Simulation summary

Compound	Symmetry	Method	Remark	Result	lab value
orthorhombic RbVO3	Pbcm	DFT (r2SCAN)	-	phonon cut-off frequency ν_max 1011 cm⁻¹; maximum longitudinal phonon frequency at the Gamma point 1011 cm⁻¹; phonon band centre 344 cm⁻¹; Θ_D from the first moment of the phonon DOS 661 K; largest phonon DOS gap 149 cm⁻¹; ZPE 64.0 meV atom⁻¹	-
trigonal NaNiIO6	P312	DFT (r2SCAN)	-	phonon cut-off frequency ν_max 729 cm⁻¹; maximum longitudinal phonon frequency at the Gamma point 729 cm⁻¹; phonon band centre 411 cm⁻¹; Θ_D from the first moment of the phonon DOS 788 K; largest phonon DOS gap 106 cm⁻¹; ZPE 76.3 meV atom⁻¹	-
monoclinic SnVO2	C2/m	r2SCAN+U	may be too low, without LO-TO splitting	phonon cut-off frequency ν_max 581 cm⁻¹	-
CaAg2GaF8	P2/m	DFT (r2SCAN)	-	phonon cut-off frequency ν_max 534 cm⁻¹; maximum longitudinal phonon frequency at the Gamma point 534 cm⁻¹; phonon band centre 235 cm⁻¹; Θ_D from the first moment of the phonon DOS 452 K; largest phonon DOS gap 0 cm⁻¹; ZPE 43.8 meV atom⁻¹	-
ε1-Cu3Ge	Pmmn	DFT (r2SCAN)	-	phonon cut-off frequency ν_max 243 cm⁻¹; phonon band centre 146 cm⁻¹; Θ_D from the first moment of the phonon DOS 280 K; largest phonon DOS gap 0 cm⁻¹; ZPE 27.2 meV atom⁻¹; specific heat at constant volume at 298 K 0.362 J/g·K	-
tetragonal Ba3Lu2O7	I4/mmm	DFT (r2SCAN)	has imaginary modes; may be too low, without LO-TO splitting	phonon cut-off frequency ν_max 648 cm⁻¹	-
rhombohedral KZn4AsP2	R-3m	DFT (r2SCAN)	-	phonon cut-off frequency ν_max 336 cm⁻¹; maximum longitudinal phonon frequency at the Gamma point 335 cm⁻¹; phonon band centre 163 cm⁻¹; Θ_D from the first moment of the phonon DOS 312 K; largest phonon DOS gap 80 cm⁻¹; ZPE 30.3 meV atom⁻¹	-
orthorhombic La2ScSbO7	Imma	DFT (r2SCAN)	-	phonon cut-off frequency ν_max 740 cm⁻¹; phonon band centre 331 cm⁻¹; Θ_D from the first moment of the phonon DOS 634 K; largest phonon DOS gap 19 cm⁻¹; ZPE 61.5 meV atom⁻¹; specific heat at constant volume at 298 K 0.390 J/g·K	-
cubic Be3Mn4Ge3O12S	P-43n	r2SCAN+U	-	phonon cut-off frequency ν_max 882 cm⁻¹; phonon band centre 425 cm⁻¹; Θ_D from the first moment of the phonon DOS 815 K; largest phonon DOS gap 83 cm⁻¹; ZPE 79.0 meV atom⁻¹; specific heat at constant volume at 298 K 0.580 J/g·K	-
monoclinic K4IrO4	C2/m	DFT (r2SCAN)	-	phonon cut-off frequency ν_max 718 cm⁻¹; phonon band centre 240 cm⁻¹; Θ_D from the first moment of the phonon DOS 461 K; largest phonon DOS gap 159 cm⁻¹; ZPE 44.7 meV atom⁻¹; specific heat at constant volume at 298 K 0.471 J/g·K	-
rhombohedral BaPtF	R-3m	DFT (r2SCAN)	-	phonon cut-off frequency ν_max 327 cm⁻¹; maximum longitudinal phonon frequency at the Gamma point 327 cm⁻¹; phonon band centre 136 cm⁻¹; Θ_D from the first moment of the phonon DOS 260 K; largest phonon DOS gap 0 cm⁻¹; ZPE 25.2 meV atom⁻¹	-
Y(CN2)F	P21/m	DFT (r2SCAN)	-	phonon cut-off frequency ν_max 2246 cm⁻¹; maximum longitudinal phonon frequency at the Gamma point 2245 cm⁻¹; phonon band centre 510 cm⁻¹; Θ_D from the first moment of the phonon DOS 978 K; largest phonon DOS gap 729 cm⁻¹; ZPE 94.8 meV atom⁻¹	-
triclinic C10H12CdN4O4	P-1	r2SCAN+rVV10	-	phonon cut-off frequency ν_max 3245 cm⁻¹; phonon band centre 1076 cm⁻¹; Θ_D from the first moment of the phonon DOS 2064 K; largest phonon DOS gap 1282 cm⁻¹; ZPE 200.1 meV atom⁻¹; specific heat at constant volume at 298 K 0.845 J/g·K	-
half-Heusler MgAuSn	-	DFT (r2SCAN)	-	phonon cut-off frequency ν_max 226 cm⁻¹; phonon band centre 136 cm⁻¹; Θ_D from the first moment of the phonon DOS 261 K; largest phonon DOS gap 66 cm⁻¹; ZPE 25.3 meV atom⁻¹; specific heat at constant volume at 298 K 0.211 J/g·K	-
monoclinic LaNiTeO6	C2	r2SCAN+U	-	phonon cut-off frequency ν_max 733 cm⁻¹; maximum longitudinal phonon frequency at the Gamma point 730 cm⁻¹; phonon band centre 371 cm⁻¹; Θ_D from the first moment of the phonon DOS 712 K; largest phonon DOS gap 35 cm⁻¹; ZPE 69.0 meV atom⁻¹	-
cubic Cs2AgPbF6	Fm-3m	DFT (r2SCAN)	may be too low, without LO-TO splitting	phonon cut-off frequency ν_max 358 cm⁻¹	-
orthorhombic Sn(PO4)F	Pnma	DFT (r2SCAN)	-	phonon cut-off frequency ν_max 1204 cm⁻¹; maximum longitudinal phonon frequency at the Gamma point 1204 cm⁻¹; phonon band centre 465 cm⁻¹; Θ_D from the first moment of the phonon DOS 893 K; largest phonon DOS gap 363 cm⁻¹; ZPE 86.6 meV atom⁻¹	-
tetragonal MgGa2Te4	I-4	r2SCAN+rVV10	-	phonon cut-off frequency ν_max 272 cm⁻¹; maximum longitudinal phonon frequency at the Gamma point 272 cm⁻¹; phonon band centre 137 cm⁻¹; Θ_D from the first moment of the phonon DOS 264 K; largest phonon DOS gap 32 cm⁻¹; ZPE 25.6 meV atom⁻¹	-
cubic Zr4Fe2N	Fd-3m	DFT (r2SCAN)	-	phonon cut-off frequency ν_max 507 cm⁻¹; phonon band centre 211 cm⁻¹; Θ_D from the first moment of the phonon DOS 405 K; largest phonon DOS gap 162 cm⁻¹; ZPE 39.2 meV atom⁻¹; specific heat at constant volume at 298 K 0.321 J/g·K	-
Ca4AsNTe	Cmcm	r2SCAN+rVV10	-	phonon cut-off frequency ν_max 516 cm⁻¹; phonon band centre 191 cm⁻¹; Θ_D from the first moment of the phonon DOS 366 K; largest phonon DOS gap 0 cm⁻¹; ZPE 35.5 meV atom⁻¹; specific heat at constant volume at 298 K 0.424 J/g·K	-
cubic PtIn6Ga2O8	Fm-3m	DFT (r2SCAN)	-	phonon cut-off frequency ν_max 626 cm⁻¹; phonon band centre 283 cm⁻¹; Θ_D from the first moment of the phonon DOS 542 K; largest phonon DOS gap 26 cm⁻¹; ZPE 52.6 meV atom⁻¹; specific heat at constant volume at 298 K 0.308 J/g·K	-
trigonal Cu2ScInO4	P-3m1	DFT (r2SCAN)	-	phonon cut-off frequency ν_max 737 cm⁻¹; phonon band centre 323 cm⁻¹; Θ_D from the first moment of the phonon DOS 619 K; largest phonon DOS gap 75 cm⁻¹; ZPE 60.0 meV atom⁻¹; specific heat at constant volume at 298 K 0.451 J/g·K	-
spinel CdIn2O4	Fd-3m	DFT (r2SCAN)	-	phonon cut-off frequency ν_max 602 cm⁻¹; phonon band centre 309 cm⁻¹; Θ_D from the first moment of the phonon DOS 593 K; largest phonon DOS gap 13 cm⁻¹; ZPE 57.4 meV atom⁻¹; specific heat at constant volume at 298 K 0.348 J/g·K	-
rhombohedral Sr3CdIrO6	R-3c	DFT (r2SCAN)	may be too low, without LO-TO splitting	phonon cut-off frequency ν_max 610 cm⁻¹	-
rhombohedral MnGe2Te4	R-3m	r2SCAN+rVV10	-	phonon cut-off frequency ν_max 216 cm⁻¹; phonon band centre 115 cm⁻¹; Θ_D from the first moment of the phonon DOS 221 K; largest phonon DOS gap 29 cm⁻¹; ZPE 21.4 meV atom⁻¹; specific heat at constant volume at 298 K 0.238 J/g·K	-
tetragonal Mg4MnSe5	I-4	r2SCAN+rVV10	-	phonon cut-off frequency ν_max 331 cm⁻¹; maximum longitudinal phonon frequency at the Gamma point 331 cm⁻¹; phonon band centre 185 cm⁻¹; Θ_D from the first moment of the phonon DOS 354 K; largest phonon DOS gap 48 cm⁻¹; ZPE 34.3 meV atom⁻¹	-
orthorhombic AgCu4F7	Imm2	DFT (r2SCAN)	-	phonon cut-off frequency ν_max 582 cm⁻¹; maximum longitudinal phonon frequency at the Gamma point 582 cm⁻¹; phonon band centre 225 cm⁻¹; Θ_D from the first moment of the phonon DOS 431 K; largest phonon DOS gap 19 cm⁻¹; ZPE 41.8 meV atom⁻¹	-
cubic BaF2	Fm-3m	DFT (r2SCAN)	-	phonon cut-off frequency ν_max 341 cm⁻¹; maximum longitudinal phonon frequency at the Gamma point 341 cm⁻¹; phonon band centre 181 cm⁻¹; Θ_D from the first moment of the phonon DOS 347 K; largest phonon DOS gap 41 cm⁻¹; ZPE 33.7 meV atom⁻¹	zone-centre LO phonon 319 cm⁻¹ (fluorite), Debye temperature 282 K (from elastic constants, ultrasonic elastic constants at low temperature)
rhombohedral Ni3TeO6	R3	r2SCAN+U	-	phonon cut-off frequency ν_max 708 cm⁻¹; maximum longitudinal phonon frequency at the Gamma point 696 cm⁻¹; phonon band centre 376 cm⁻¹; Θ_D from the first moment of the phonon DOS 722 K; largest phonon DOS gap 21 cm⁻¹; ZPE 69.9 meV atom⁻¹	-
perovskite YGaO3	Pnma	DFT (r2SCAN)	-	phonon cut-off frequency ν_max 676 cm⁻¹; phonon band centre 345 cm⁻¹; Θ_D from the first moment of the phonon DOS 663 K; largest phonon DOS gap 38 cm⁻¹; ZPE 64.2 meV atom⁻¹; specific heat at constant volume at 298 K 0.471 J/g·K	-
orthorhombic Sr2BN2F	Pnma	DFT (r2SCAN)	-	phonon cut-off frequency ν_max 1786 cm⁻¹; phonon band centre 378 cm⁻¹; Θ_D from the first moment of the phonon DOS 725 K; largest phonon DOS gap 638 cm⁻¹; ZPE 70.3 meV atom⁻¹; specific heat at constant volume at 298 K 0.500 J/g·K	-
orthorhombic LiU3O8	Amm2	r2SCAN+U	-	phonon cut-off frequency ν_max 796 cm⁻¹; maximum longitudinal phonon frequency at the Gamma point 784 cm⁻¹; phonon band centre 303 cm⁻¹; Θ_D from the first moment of the phonon DOS 581 K; largest phonon DOS gap 74 cm⁻¹; ZPE 56.4 meV atom⁻¹	-